First-principles data

When TiNbAs [P4/nmm] is calculated with r2SCAN, the volume is 16.8 Å³/atom.

When LiO8 [Cm] (under 3 GPa) is calculated with rev-vdW-DF2, the volume is 9.8 Å³/atom.

We ran MACE-MPA-0 (machine-learned potential) on PbGe7 [P-4m2] and found that its volume is 25.4 Å³/atom.

When Ca8PdPt2 [Cm] is calculated with r2SCAN, the volume is 30.2 Å³/atom.

We ran r2SCAN+rVV10 on ErTl7 [Fm-3m] and found that its volume is 27.2 Å³/atom.

In experiments on TiAl2 (Cmmm), the volume is 16.09 Å³/atom (diffraction). We ran BEEF-vdW on TiAl2 [P63/mmc] and found that its volume is 16.0 Å³/atom.

When hexagonal Pd2Ge [P-62m] (-3% (0001) biaxial strain) is calculated with r2SCAN, the volume is 14.9 Å³/atom.

We ran r2SCAN on Ca4In5Ga2 [P2/m] and found that its volume is 26.1 Å³/atom.

When Sr2Mg16Al [R3m] is calculated with r2SCAN, the volume is 25.3 Å³/atom.

We ran PET-OMat-S (machine-learned potential) on ordered Hf0.5Ti0.5Ir2Zn [I4mm] and found that its volume is 15.1 Å³/atom.

We ran r2SCAN on MgNi7As2 [I4/mmm] and found that its volume is 12.6 Å³/atom.

When LiWMoO3(PO4)2 [Cm] is calculated with r2SCAN+U, the volume is 12.3 Å³/atom.

When Sc5Bi2As [Pnma] is calculated with r2SCAN, the volume is 22.9 Å³/atom.

We ran r2SCAN on Ir8Te5S7 [P1] (-2.4% biaxial strain in the (001) plane) and found that its volume is 18.2 Å³/atom.

When Li2ZnGeTe4 [I-4] is calculated with HSE06+D3, the volume is 27.8 Å³/atom.

When ordered In0.5Al0.5Se0.25S0.75 [Cm] is calculated with r2SCAN, the volume is 26.7 Å³/atom.

When Ti3B2 [Pmn21] is calculated with r2SCAN, the volume is 12.0 Å³/atom.

We ran r2SCAN on Cs3SI [Pnma] and found that its volume is 50.2 Å³/atom.

We ran r2SCAN+rVV10 on AgIn2AsS2 [I-4m2] and found that its volume is 25.5 Å³/atom.

We ran PET-MAD-S 1.6 (machine-learned potential) on Ca8Zn3Ag [P422] and found that its volume is 31.0 Å³/atom.

When TlAg2SrCl8 [P2/m] is calculated with r2SCAN+rVV10, the volume is 26.6 Å³/atom.

When Sr3Rh [C2/m] is calculated with vdW-DF-cx, the volume is 39.9 Å³/atom.

We ran PET-OMat-S (machine-learned potential) on LuCu5 [P6/mmm] and found that its volume is 14.5 Å³/atom.

We ran optB88-vdW on rhombohedral BiAlO3 and found that its volume is 11.5 Å³/atom.

When FrCaH3 [Pm-3m] is calculated with r2SCAN, the volume is 20.0 Å³/atom.

We ran r2SCAN on Zr4In [Imma] and found that its volume is 22.5 Å³/atom.

When Li2Zr3N4 [R-3m] is calculated with r2SCAN, the volume is 10.8 Å³/atom.

When Ti3Ta3Sn2 [R32] is calculated with r2SCAN, the volume is 18.2 Å³/atom.

We ran PET-OMat-S (machine-learned potential) on SrFeCr2O8 [P-3m1] and found that its volume is 15.2 Å³/atom.

We ran r2SCAN+rVV10 on Na3Nb2VTe6 [P63/mcm] and found that its volume is 25.4 Å³/atom.

Experimentally, Li3AlH6 (R-3) has a volume of 8.94 Å³/atom (diffraction). We ran r2SCAN on α-trilithium hexahydroaluminate and found that its volume is 8.7 Å³/atom.

When CaLaSi2 [Cmcm] is calculated with PET-OMAD-S (machine-learned potential), the volume is 24.0 Å³/atom.